First-principles data

Crystal, Symmetry, Case, observed, Theory, Volume per atom [A^3/atom]
Cu2NiO2, "C2/c, monoclinic", parallel spin configuration, -, GGA-PBEsol, 12.0
LiO, "P42/mnm, tetragonal", -2% isotropic strain within the (001) plane, unstrained LiO (P63/mmc): volume = 8.47 Å³/atom (diffraction), r²SCAN, 9.3
Ti4MnGa3, "Pmm2, orthorhombic", -, -, r²SCAN, 15.9
BeCu2SiS4, Ama2, -, -, PET-OMAD-S (machine-learned potential), 16.3
SrLa2Cu3Ag3, P-62m, -, -, GGA-PBEsol, 22.3
TaPd12Al3, "P4/mmm, tetragonal", -, -, r²SCAN, 14.7
PS3F, "Pc, monoclinic", -, -, rev-vdW-DF2, 22.6
Nd6RuO12, "R-3, rhombohedral", -, -, r²SCAN, 15.1
NbMoCr2C2, Pm, -, -, r²SCAN, 11.5
Li2CaTiO4, I-42m, -, -, HSE, 11.2
LiNaTaNbSe6, "Amm2, orthorhombic", "superlattice, 2/2 stacking", -, GGA-PBEsol, 32.0
C13H10N2O4, P21, -, -, r2SCAN+rVV10, 9.5
orthorhombic EuMnO3, -, -, volume = 11.67 Å³/atom (diffraction), r2SCAN+rVV10, 11.1
Ba2ThI8, "C2/m, monoclinic", -, -, r2SCAN+rVV10, 47.5
Sr3OsN3, "P63/m, hexagonal", -, -, r²SCAN, 19.8
LiHfRh4Zn2, "P4/mmm, tetragonal", -, -, GGA-PBEsol, 14.0